Calculations on SmTlSe₂ (No. 166) with r2SCAN+rVV10 yield a number of electrons in occupied 6s states per Tl atom of 1.9, a band center ε_6s − E_VBM of occupied Tl states of -4.89 eV, a number of electrons in occupied 6p states per Tl atom of 0.9, a number of electrons in occupied 5d states per Sm atom of 1.8, a number of electrons in occupied 4p states per Se atom of 4.6 and a band center ε_4p − E_VBM of occupied Se states of -2.58 eV.
Calculations on Nb2P3 (P-6m2) with DFT-PBEsol yield a softest optical mode frequency at q = 0 (negative if unstable) of 137.1 cm^-1, a ρab (phonon-limited, 300 K) of 49.66 uOhm cm, a c-axis electron-phonon resistivity at room temperature of 48.59 uOhm cm, an electron-phonon coupling constant λ of 0.403 and an electronic mean free path at room temperature of 4.715 nm.
Calculations on a (112̄0) surface slab of ScKSe₂ (about 14 Å thick, orientation given in the ordered crystal's axes, with cesium in place of the outermost potassium) with HSE12 yield a theoretical smallest direct gap of 2.771 eV.
Calculations on WAlSi (Fdd2) with DFT (r2SCAN) yield a spectral reflectance R(λ) at 450 nm of 43 %, a spectral reflectance R(λ) at 550 nm of 48 %, a spectral reflectance R(λ) at 633 nm of 49 % and a spectral reflectance R(λ) at 650 nm of 49 %.
With DFT (r2SCAN), we obtain for type-IV clathrate Si (P6/mmm) an E(VB) − E(VB−1) of 0.00 eV.
Calculations on WC-type MoP (uniaxially strained by +1.6% along [11̄00]) with rVV10 (remark: without LO-TO splitting) yield a highest phonon wavenumber at q = 0 (without LO–TO splitting) of 386 cm^-1. When unstrained MoP (P-6m2) is measured, the highest zone-centre phonon is 409 cm⁻¹ (single crystal, Raman at room temperature).
With r2SCAN+rVV10, we obtain for a-Si₀.₅₄P₀.₂₉Ba₀.₁₇O₁.₉₇₅ (remark: a learned potential made the glass) an amorphous limit of thermal conductivity (Cahill–Pohl) at room temperature of 0.84 W m-1 K-1, a Cahill minimum lattice thermal conductivity κ_min at high temperature of 0.91 W m-1 K-1, a longitudinal acoustic velocity of 4.59 km s⁻¹ and a transverse sound velocity of 2.67 km s⁻¹.
Calculations on delafossite PtCoO₂(0001)/B1 CdO(100) with r2SCAN+rVV10 with HSE06 band edges (remark: this method failed a lab check: a barrier's change between two metals on one substrate) yield a Schottky barrier Φn of -1.23 eV and a Schottky barrier Φp of 2.11 eV.
Calculations on RuAsO₄ (No. 109) with hybrid DFT (HSE06) yield a cell volume per atom of 9.9 Å³ per atom.
Calculations on Y4Cu3Ga (R-3m) with DFT (r2SCAN) yield a N(EF) of 0.63 per eV per atom.
With DFT (r2SCAN), we obtain for CuKRb₂O₂ (No. 58) a magnitude of the K quadrupole coupling constant of 9.70 MHz, a K NQR frequency ν_NQR (highest line) of 4.93 MHz, a principal EFG component Vzz at the Cu site of -9.85 ×10²¹ V/m², an EFG asymmetry parameter η at the Cu site of 0.15, a magnitude of the Cu quadrupole coupling constant of 52.4 MHz and a Cu NQR frequency ν_NQR (highest line) of 26.3 MHz.
With RPA@r2SCAN, we obtain for CuAuHf₄C₂ (No. 187) a heat of formation of -0.58 eV atom⁻¹.
Calculations on V₅Ge (No. 65) with DFT (r2SCAN) yield a plasma frequency ωp of 3.01 eV, a √⟨v_F²⟩ of 2.42 ×10⁵ m/s, a product of electrical resistivity ρ and carrier mean free path λ of 14.7 ×10⁻¹⁶ Ω m², a smallest intraband plasma frequency of 2.51 eV, a maximum plasma energy ħω_p of 3.74 eV and a resistivity scaling figure of merit ρλ for the best axis of 9.36 ×10⁻¹⁶ Ω m².
Calculations on Ga₂PdRuLi₄ (No. 115) with DFT (r2SCAN) yield a cell volume per atom of 13.5 Å³ per atom.
With DFT-PBEsol, we obtain for Be₂AsN₃ (No. 36) (at a pressure of 10 GPa) a softest optical mode frequency at q = 0 (negative if unstable) of 206.0 cm^-1, a mean clamped-ion dielectric constant of 5.302 and a long-wavelength index of refraction (isotropic average) of 2.303.
Calculations on the (10-11) surface of Hf2Nb2Mn6GaAl (P-3m1) with DFT (r2SCAN) yield a surface energy γ of 2.24 J m⁻².
With r2SCAN+rVV10 shifted to the HSE06 gap, we obtain for Fr2KAt3 (P-3m1) a no(589 nm) of 1.86 and an index of refraction for c-polarized light (589 nm) of 1.87.
With r2SCAN+rVV10, we obtain for Tl2InGaTe4 (P42/mcm) a heat of formation of -0.46 eV atom⁻¹.
With r2SCAN+rVV10, we obtain for Al₂AuAgTe₄ (No. 82) a bulk modulus divided by modulus of rigidity of 2.93, a longitudinal elastic wave velocity (vl) of 3.62 km s⁻¹, a shear wave velocity of 1.75 km s⁻¹, a Debye velocity of 1.97 km s⁻¹, a ΘD of 189 K and a minimum phonon thermal conductivity of 0.41 W m-1 K-1.
Calculations on AgRb₂F₅ (No. 123) (uniaxially strained by -0.5% along [100]) with DFT (LDA) yield a density of electronic states g(E) within roughly 0.2 eV on either side of the Fermi level of 0.555 states/eV per atom, a strain energy of -0.002 meV atom⁻¹ and a uniaxial stress σ (positive in tension) of -0.203 GPa.
With DFT (r2SCAN), we obtain for V5Pt (C2/m) a PDOS(EF) of vanadium 3d orbitals per eV per atom of V of 0.62 and a PDOS(EF) of platinum 5d orbitals per eV per atom of Pt of 0.21.
With hybrid DFT (HSE06), we obtain for the oxygen vacancy in fergusonite NbLaO₄ (No. 15) (on the 8f position with (x, y, z) = (0.15, 0.29, 0.66)) (remark: further charges may be stable) a (+2/+1) double donor level below the conduction band of 1.58 eV, a (+1/0) donor level above the valence band of 3.86 eV and a (+1/0) donor level below the conduction band of 1.51 eV.
Calculations on O vacancy in amorphous Si4O5N2 (mean over sites) with hybrid DFT (HSE06) (remark: this method failed its lab check in oxides; a learned potential made the glass; HSE06 spreads holes too much in silica) yield a (+2/+1) double donor level above the valence band of 1.14 eV, a (+2/+1) double donor level below the conduction band of 4.31 eV, a (+1/0) donor level above the valence band of 0.30 eV, a (+1/0) donor level below the conduction band of 5.15 eV, a (0/-1) acceptor level above the valence band of 4.75 eV and a (0/-1) acceptor level below the conduction band of 0.70 eV.
Calculations on HfGeMoO₆ (No. 102) with hybrid DFT (HSE06) yield a theoretical VBM–CBM gap of 1.80 eV.
Calculations on BaB₃F₁₂ (No. 176) with hybrid DFT (HSE06) yield a theoretical VBM–CBM gap of 0.00 eV.
With the bands' velocities (r2SCAN, with PBEsol's spin-orbit correction), we obtain for ScTeS (No. 63) a r2SCAN plasma energy including any spin-orbit correction of 3.59 eV.
Calculations on CaCoSi3 (I4mm) with DFT (r2SCAN) yield an average Bader volume of Ca of 12.3 Å^3, an average Bader volume of Co of 15.8 Å^3 and an average Bader volume of Si of 16.8 Å^3.
With r2SCAN+rVV10, we obtain for La6P5S (C2/m) a spectral reflectance R(λ) at 450 nm of 28 %, a spectral reflectance R(λ) at 550 nm of 30 %, a spectral reflectance R(λ) at 633 nm of 31 % and a spectral reflectance R(λ) at 650 nm of 31 %.
Calculations on carbon incorporated on the oxygen site in a-La₀.₄O₀.₆ with hybrid DFT (HSE06) (remark: this method missed its lab check; a learned potential made the glass) yield a standard deviation of the vertical -2 → -1 trap level above the valence band edge, taken over sites of 0.12 eV.
With DFT (r2SCAN), we obtain for NiWSrP₂ (No. 119) a compression modulus of 89 GPa.
Calculations on AlTcGe (No. 107) with DFT (r2SCAN) yield a cell volume per atom of 14.1 Å³ per atom.
With DFT (r2SCAN), we obtain for amorphous Mo₅₁W₄₉ alloy (remark: a learned potential made the glass; some cells are partly ordered) a specific heat capacity in the harmonic approximation at 100 K of 0.121 kJ/(kg K), a specific heat capacity in the harmonic approximation at 150 K of 0.148 kJ/(kg K), a specific heat capacity in the harmonic approximation at 200 K of 0.161 kJ/(kg K), a specific heat capacity in the harmonic approximation at 250 K of 0.167 kJ/(kg K), a specific heat capacity in the harmonic approximation at room temperature of 0.171 kJ/(kg K) and a specific heat capacity in the harmonic approximation at 400 K of 0.174 kJ/(kg K).